Crystal; Symmetry; System; observed; Theory; Electronic specific heat coefficient [mJ/(mol K²)]
Fe₅Sc; P6/mmm, no. 191; strained +4.5% in shear between [1-100] and [11-20]; -; PBEsol+DMFT; 174.06
CoRhTi₄ (110) surface; P4/mmm, no. 123; 8.5-Å-thick slab; -; PBEsol+DMFT; 26.790
Ca₂CoNi₃; C2/m, no. 12; uniaxial [010] strain of +2.4%; -; PBEsol+DMFT; 24.534
Pt3Ni3Ge2Si; P-62m; -; -; PBEsol+DMFT; 6.390
Ga₃TiV₂; Cmmm, no. 65; -; -; PBEsol+DMFT; 9.408
D022 VAl3; I4/mmm; +1% biaxial strain in the (110) plane; -; PBEsol+DMFT; 3.168
Co₉CuTiW; R3m, no. 160; -; -; PBEsol+DMFT; 97.76
CSV₂ (11-20) surface; R-3m, no. 166; 4.6-Å-thick slab; -; PBEsol+DMFT; 9.628
In₃Ni₂; P-3m1, no. 164; -; -; PBEsol+DMFT; 4.600
WC-type MoP; -; under biaxial strain of -1.5% in the (11-20) plane; MoP (P-6m2): Sommerfeld coefficient 2.38 mJ/(mol K²) (from the heat capacity, on a single crystal); PBEsol+DMFT; 2.028
NbTe₈V₂W; Pmm2, no. 25; -; -; PBEsol+DMFT; 54.91
Cu₂IrPt; Fm-3m, no. 225; -; -; PBEsol+DMFT; 15.916
NOV₄; I4₁md, no. 109; fixed Ti₄NO cell; -; PBEsol+DMFT; 18.996
AlFe₃Ti₂; P4/mmm, no. 123; -; -; PBEsol+DMFT; 18.204
CoCu; R-3m; at 10 GPa; -; PBEsol+DMFT; 34.60
Co₅Ir₅W₂; Pmmm, no. 47; 1/1 superlattice; -; PBEsol+DMFT; 43.87